When Rh3SnH (space group Pm-3m) is calculated with DFT (r2SCAN), the formation energy from the elements is -0.30 eV/atom.
We ran rigid-ion Morse (force field) on ordered Ba0.5Ca0.5TiO3 (space group Fm-3m) ((001) in-plane biaxial strain of +2.4%) and found that its E(ε) − E(0) is 10.15 meV/atom and its average in-plane stress (tensile positive) is 5.372 GPa.
As measured, FeS2 (Pa-3) at ambient pressure has a volume of 13.24 Å³/atom (diffraction). When pyrite FeS2 (space group Pa-3) (at 15 GPa) is calculated with DFT (PBE), the average volume per atom is 12.2 Å³/atom.
When MgPd (space group Pm-3m) (on the lattice of MgAu) is calculated with EAM (force field), the C11 is 53.93 GPa, the C12 is 66.89 GPa and the C44 is 52.20 GPa.
When Be2As2O7 (space group P1) is calculated with r2SCAN+rVV10, the net magnetic moment μ is 0.00 μB per atom.
We ran DFT-LDA on Nb3VN4 (space group P-6m2) and found that its calculated band gap is 0.00 eV.
When a nanosheet of InSbSTe2 (space group R3m) (N = 3 layers) is calculated with PBE+D3(BJ) (remark: doubtful), the cleavage energy Ecl is 0.37 J m-2.
When ZrIn3 (space group I4/mmm) is calculated with DFT (PBEsol), the room-temperature resistivity is 13.9 uOhm cm.
We ran DFT (r2SCAN) on γ-MoC (space group P-6m2) (at 15 gigapascals) and found that its mean density of states in a window of roughly ±0.2 eV centred on EF is 0.187 states/eV per atom, its mean Fermi velocity ⟨vF⟩ is 6.089 10⁵ m/s, its intraband plasma frequency ωp (isotropic average) is 4.343 eV, its Drude ħω_p (ab-plane component) is 4.522 eV, its free-carrier plasma energy in the c direction is 3.959 eV and its ρ0λ averaged over transport directions is 16.63 10⁻¹⁶ Ω m².
When cubic perovskite AgCoF3 is calculated with r2SCAN+U (remark: the magnetic order is undecided), the max. atomic moment is 2.61 μ_B and the magnetization is 0.00 T.
When a sheet of PbSe (space group Cmcm) (3 layers) is calculated with DFT-LDA, the cleavage energy Ecl is 0.47 J m-2.
We ran PBE+D3(BJ) on a sheet of PbI2 (two layers, parallel, I over a deeper I) and found that its adhesion energy between the two layers is 0.193 J m-2.
We ran r2SCAN+rVV10, for the best-conducting or the mean polarisation on 1T-TaS2 (remark: above a zero of ε1 at 2.74 eV that is too damped to count) and found that its lowest plasmon energy for the electric field along the most conductive direction or averaged over directions is 21.71 eV.
We ran DFT (PBE) on Ba2AlTaO6 (space group Fm-3m) and found that its ρ is 7.42 g/cm^3, its E_compound − E_competing phases is 22 meV/atom and its atomisation energy per atom is 6.40 eV/atom.
We ran DFT (PBEsol) on rock-salt SrS (uniaxial strain ∥ [111]: +2.4%) and found that its min. optical phonon freq. at Γ (imag. as negative) is 179.7 cm⁻¹, its average lattice thermal conductivity at 300 K is 11.24 W/(m·K), its basal-plane (⊥ c) lattice thermal conductivity at T = 300 K is 11.32 W/(m·K), its c-axis lattice thermal conductivity at 300 K is 11.10 W/(m·K) and its direction-averaged lattice contribution to the thermal conductivity at 300 K with every element isotopically pure is 11.33 W/(m·K).
We ran DFT (r2SCAN) on K2Mn4S5 (space group C2/m) and found that its ρ is 2.72 g/cm^3, its E_compound − E_competing phases is 34 meV/atom and its atomisation energy per atom is 3.91 eV/atom.